First-principles data

As measured, LaNiO3 (R-3c) has a Sommerfeld coefficient of 11.7 mJ/(mol K²) (on a single crystal) and a band gap of 0 eV (a metal, no gap).
Q: What does PBEsol+DMFT at 600 K, paramagnetic give for LaNiO3 [R-3c]?
A: The mass enhancement by DMFT is 2.8, the electronic heat capacity coefficient γ by DMFT, per formula unit is 11.4 mJ/(mol K²), the largest instantaneous local moment along one axis by DMFT is 1.37 μB, the paramagnet's largest lasting local moment along one axis by DMFT is 0.6 μB and the paramagnet's gap by DMFT is 0.0 eV.

Measurements on Cr1 O2 (P42/mnm) find a Sommerfeld coefficient of 2.499 mJ/(mol K²) (fit including T^3/2 magnon term, specific heat).
Task: estimate the PBEsol+DMFT at 600 K, paramagnetic result for Cr1 O2 [Pnma, No. 62].
Answer: mass enhancement by DMFT 4.8, electronic heat capacity coefficient γ by DMFT, per formula unit 30.2 mJ/(mol K²), largest instantaneous local moment along one axis by DMFT 2.35 μB, paramagnet's largest lasting local moment along one axis by DMFT 1.9 μB and paramagnet's gap by DMFT 0.0 eV